DFT results

With DFT (r2SCAN), we obtain for Cr3 K1 Te3 (P6_3/m) an electron effective mass in the ab plane of 2.6 m0 and an electron effective mass me* along the c direction of 0.38 m0.
With revPBE+D3, we obtain for Na1 S2 Yb1 (R-3m) (remark: in its own antiferromagnetic order) a net spin moment of 0.00 Bohr magnetons per atom. When it is measured, the saturation moment per atom is 0.4 μB (in a saturating field, in the basal plane, high-field magnetization).
With DFT (r2SCAN), we obtain for Al2 Ge2 Sr3 (Immm) a calculated bandgap of 0.00 eV.
Calculations on Al2 Am1 Se4 (Cccm) with r2SCAN+rVV10 shifted to the HSE06 gap yield a long-wavelength refractive index of 2.39, a clamped-ion dielectric permittivity ε(∞) of 5.70, an index of refraction n for 589 nm light of 2.55, a double refraction at long wavelengths of 0.050, a birefringence Δn at 589 nm of 0.060 and a lowest photon energy with direct absorption coefficient α_dir ≥ 1 μm⁻¹ of 2.39 eV.
With DFT (r2SCAN), we obtain for the 119Sn Mössbauer effect in Al1 La1 Pd2 Sn1 (P4/nmm) an isomer shift at Sn nuclei (CaSnO3 or SnO2 standard) of 1.87 mm/s, a nuclear quadrupole splitting of Sn of 1.24 mm/s, an EFG Vzz (Sn) of -15.0 ×10²¹ V/m² and a η of the EFG at Sn of 0.00.
With r2SCAN+rVV10 with HSE06 band edges, we obtain for Au(111) on ZrGeO4(001) (remark: this method failed a lab check: a barrier's change between two metals on one substrate) an n-type Schottky barrier height of 1.86 eV and a p-type Schottky barrier height of 3.97 eV.
Calculations on Ir2 Ni1 Pt2 Rh4 (C2/m) with DFT (r2SCAN) yield a Ni 3d PDOS at EF (states/eV/Ni atom) of 1.22, a Rh 4d PDOS at EF (states/eV/Rh atom) of 1.16, an Ir 5d PDOS at EF (states/eV/Ir atom) of 1.27 and a Pt 5d PDOS at EF (states/eV/Pt atom) of 0.69.
With DFT (r2SCAN), we obtain for Hf1 Sb1 Zr1 (I4/mmm) a N(EF) with SOC of 0.58 per eV per atom.
With DFT (r2SCAN), we obtain for Bi1 Ge2 Sb1 Se5 (Cm) (uniaxial strain ∥ [100]: +0.5%) a lowest zone-centre optic mode frequency (negative when imaginary) of -76.10 cm⁻¹.
Calculations on Ge1 O1 Se1 (C2) with r2SCAN+rVV10 yield a closest Ge–O contact distance of 1.75 Å and a closest Ge–Se contact distance of 2.36 Å.
Calculations on Ba2 O6 Pr1 Ru1 (C2/m) with DFT (r2SCAN) yield an average Bader volume of Ba of 23.4 Å^3, an average Bader volume of Pr of 16.2 Å^3, an average Bader volume of Ru of 9.7 Å^3 and an average Bader volume of O of 13.8 Å^3.
Calculations on As1 Bi3 Y4 (Cmmm) with r2SCAN+rVV10 yield a shear modulus of elasticity of 40.9 GPa, an E of 101 GPa, a lateral contraction ratio ν of 0.24, a volumetric mass density of 7.47 g/cm^3, a bulk modulus of 65.2 GPa and an elastic anisotropy index Aᵁ of 0.95.
With DFT (r2SCAN), we obtain for Nb1 Ru3 Zr2 (Cmmm) a colour parameter L* of 78, a CIELAB a* of 1, a color parameter b* of -1 and a chroma in the CIE L*a*b* colour space of 1.
With DFT (r2SCAN), we obtain for interstitial He in CsTh2Ni6Si6 (I4/mmm) a Δμ_tot of the cell upon incorporation of a single He atom of 0.00 Bohr magnetons.
With DFT-PBEsol, we obtain for a neutral missing platinum atom (next to 6 Fe and 6 Ni) in Fe4 Ni5 Pt3 (Amm2) (24-atom host supercell) (remark: doubtful: it relaxed to a cell whose proportions differ from the given one's by over 8%) a density of electronic states g(E) within roughly 0.4 eV on either side of the Fermi level of 1.065 states/eV per atom, a degree of spin polarisation around EF of -51.81 %, a net magnetic moment of the simulation cell (spin only) of 30.88 Bohr magnetons and a maximum local spin moment of 2.897 Bohr magnetons.
Calculations on Ti3Fe5 (P4/mmm) with DFT (r2SCAN) yield an atomic volume of 13.2 A^3/atom.
With DFT (r2SCAN), we obtain for F11 La1 Zr2 (Ibam) a Zr quadrupolar coupling magnitude of 27.3 MHz and a highest Zr NQR frequency of 7.99 MHz.
Calculations on C4H6EuN3O7 (P3221) with r2SCAN+rVV10 yield an average Bader charge of Eu of 2.23 e, an average Bader charge of C of 1.12 e, an average Bader charge of O of -1.26 e, an average Bader charge of N of -0.56 e and an average Bader charge of H of 0.63 e.
With DFT (r2SCAN), we obtain for Pd3 Si2 Y2 (C2/m) a C46 of -0.1 GPa.
Calculations on MgZnSe2 (I-42d) with PET-OMAD-S (machine-learned potential) yield a lowest zone-centre optic mode frequency (negative when imaginary) of 67.33 cm⁻¹, an average κL at 300 K of 10.13 W/(m·K), a basal-plane (⊥ c) lattice thermal conductivity at T = 300 K of 10.20 W/(m·K), a lattice thermal conductivity parallel to c (300 K) of 10.00 W/(m·K) and an isotopically pure lattice thermal conductivity κ_pure at 300 K, averaged over x, y and z of 10.48 W/(m·K).
Calculations on Pt substituting for Rh in KRhTe2 (R3m) (1 in 7) with hybrid DFT (HSE06) (remark: doubtful: it includes the strain energy of another functional's geometry) yield a ΔE_sub of 1.09 eV.
Calculations on N2 Se3 Tb4 (C2/m) (300 K) with DFT (r2SCAN) yield a median vg of heat-carrying phonons along the κ_max direction of 1.6 km/s and a median phonon lifetime (heat-carrying modes, κ_max direction) of 14 ps.
With DFT (r2SCAN), we obtain for Pd1 Se1 Te1 (P2_1/m) an electron-phonon coupling parameter of 0.487 and a mean free path of electrons at 300 K of 6.084 nm.
Calculations on As4 Hf1 Ni2 Pd2 Ti1 Zr1 (Pm) with DFT (r2SCAN) yield a 5d orbital population per Hf atom (occupied states) of 3.0, a centroid of the occupied Hf 5d PDOS (EF = 0) of -3.16 eV, a 4d orbital population per Zr atom (occupied states) of 3.2, a centroid of the occupied Zr 4d PDOS (EF = 0) of -2.99 eV, a 3d orbital population per Ti atom (occupied states) of 2.9 and a centroid of the occupied Ti 3d PDOS (EF = 0) of -2.33 eV.